| crystal | space group | system | functional | result | expt. |
|---|---|---|---|---|---|
| PdBr2 | R-3m | - | r²SCAN+rVV10 | maximum local magnetic moment 1.12 μB; saturation magnetic polarisation Js 0.00 T; energy of the lowest non-ferromagnetic order relative to the ferromagnetic state -28 meV per magnetic atom | - |
| CoF4 | Fdd2 | - | r²SCAN+U | crystallographic density Dx 3.84 g cm⁻³ | - |
| TiNb2N3 | P-6m2 | - | r²SCAN | bulk elastic modulus 309 GPa | - |
| Hf3Ni3Bi4 | I-43d | - | r²SCAN | crystallographic density Dx 12.91 g cm⁻³; energy above the lowest-energy combination of other phases 110 meV/atom; cohesive energy 4.46 eV atom⁻¹ | - |
| TiZr2N3 | P-3m1 | - | PBE | density of states within about 0.2 eV of the Fermi energy 0.342 states/eV per atom | - |
| NaHg3 | P6_3/mmc | - | PBEsol | formation enthalpy -0.21 eV atom⁻¹ | - |
| WAlB | Cmcm | - | PBEsol | total magnetic moment per atom 0.00 μB per atom | - |
| In2Al3P3As2 | R3m | +0.8% equibiaxial strain in (0001) | PBEsol | orientationally averaged effective hole mass (harmonic average) 0.226 m0; E_strain 1.392 meV/atom; ⟨σ∥⟩ (tension positive) 1.205 GPa | - |
| YbBr2 | Pbcn | - | r²SCAN+rVV10 | total magnetic moment per atom 0.00 μB per atom | - |
| NiAs-type MgSe | P6_3/mmc | - | PBEsol | minimum optical phonon frequency ω_min at the Γ point (imaginary modes negative) 125.9 cm⁻¹; Tr(κL)/3 at room temperature 4.991 W/(m K); lattice thermal conductivity κ⊥ (normal to c) at room temperature 4.335 W/(m K); phonon thermal conductivity along the c-axis at room temperature 6.304 W/(m K); average κL at room temperature (isotopically pure) 5.147 W/(m K) | - |
| NiAl5 | I4/mcm | - | phonons alone in r²SCAN, at 300 K | electronic mean free path ℓ at room temperature calculated with r²SCAN 14.3 nm | - |
| hcp Mg | - | - | RPBE | density of states within about 0.2 eV of the Fermi energy 0.388 states/eV per atom; mean Fermi speed 9.876 10⁵ m/s; ħω_p (directional average) 7.635 eV; unscreened plasma energy in the basal plane 7.427 eV; intraband plasma frequency ωp (E ∥ c) 8.035 eV; direction-averaged resistivity scaling figure of merit (ρ0λ) 9.593 10⁻¹⁶ Ω m² | - |
| CdZnSe2 | P-4m2 | - | PBEsol on HSE06 bands + spin-orbit coupling | hole mobility in the ab plane at room temperature 77.15 cm²/Vs; μh along c at room temperature 53.54 cm²/Vs; μp (∥ stress, 300 K) 53.54 cm²/Vs; average μh normal to the stress axis at room temperature 77.15 cm²/Vs | - |
| YMnNbO6 | P312 | - | PBE+U | volume per atom 12.5 Å³ per atom | - |
| PdBr4Cl2 | Immm | - | r²SCAN+rVV10 | crystallographic density Dx 4.14 g cm⁻³; cohesive energy 2.05 eV atom⁻¹; density of states at the Fermi energy 0.50 per eV per atom | - |
| AgInS2 | R32 | - | PBE | total magnetic moment per atom 0.00 μB per atom | - |
| NbH | Cccm | - | r²SCAN | bulk elastic modulus 189 GPa | - |
| Cs6V2Cl5F7 | P4/mmm | double counting: following, kelvin: 600 | PBEsol+DMFT at 600 K | magnetic-ion character at the poorer band edge in DMFT, set to 0 if gapless or if a wide band determines the gap 0.0 % | - |
| ThMnCuGe2 | P4_2/mmc | - | r²SCAN | maximum local magnetic moment 3.48 μB; saturation magnetic polarisation Js 0.43 T; absolute DOS spin polarization at EF 32 %; energy of the lowest non-ferromagnetic order relative to the ferromagnetic state 101.1 meV per magnetic atom | - |
| sphalerite (ZnS) | - | - | PET-OMAD-S (machine-learned potential) | shear modulus (VRH average) 33.33 GPa; VRH Young's modulus 87.21 GPa; second-order elastic constant C11 102.4 GPa; second-order elastic constant C12 62.42 GPa; second-order elastic constant C44 46.96 GPa; Poisson's ratio (Voigt–Reuss–Hill average) 0.308 | shear modulus 31.5 GPa (295 K, Voigt-Reuss-Hill average of measured elastic constants), Young's modulus 74.5 GPa (Cleartran), C11 106.7 GPa (zincblende), C12 64.6 GPa (sphalerite, single crystal, 298 K), C44 46.13 GPa (single crystal, 300 K), Poisson's ratio 0.29 (sphalerite, CVD material) |
| LaLu2Pt2 | P21/m | - | PBEsol | crystallographic density Dx 11.88 g cm⁻³; density of states at the Fermi energy 0.67 per eV per atom | - |
| Hf4MoAs3 | I4/mcm | - | r²SCAN | formation enthalpy -0.69 eV atom⁻¹ | - |
| LiTiAs | Pnma | - | r²SCAN | volume per atom 14.8 Å³ per atom | - |
| In2S3 | R-3c | - | PBE | volume per atom 23.1 Å³ per atom | volume 21.83 Å³/atom (diffraction) |
| LaAuCd | P-62m | (0001) face | r²SCAN | γ_surf 1.02 J/m2 | - |
| rock-salt NaF | Fm-3m | - | optB88-vdW | calculated energy band gap 6.24 eV | band gap 11.5 eV |
| Ga2AlAs2Sb | I-4m2 | - | PET-OMAD-S (machine-learned potential) | volume per atom 24.6 Å³ per atom | - |
| K2PbSnSb2 | P3m1 | - | r²SCAN+rVV10 | formation enthalpy -0.42 eV atom⁻¹ | - |
| Bi2Se3 | Pnma | - | HSE06+D3 | calculated Eg^dir 1.55 eV; crystallographic density Dx 8.15 g cm⁻³; energy above the lowest-energy combination of other phases -60 meV/atom | Bi2Se3 (R-3m): density 7500 kg/m³, or 7.5 g/cm³; Bi2Se3 (tetradymite, R-3m): band gap 0.27 eV (298 K) |
| NaLiSO4 | I-4 | - | r²SCAN, of the electrons alone, at long wavelengths | real part of the refractive index 1.438; birefringence δ 0.003 | NaLiSO4 (trigonal 3m, P31c): refractive index 1.495 (along c) |
| C15 CaPd2 | - | - | LAK | density of states within about 0.2 eV of the Fermi energy 0.484 states/eV per atom | - |
| PdGeTeO6 | P312 | - | r²SCAN | energy above the lowest-energy combination of other phases 30 meV/atom | - |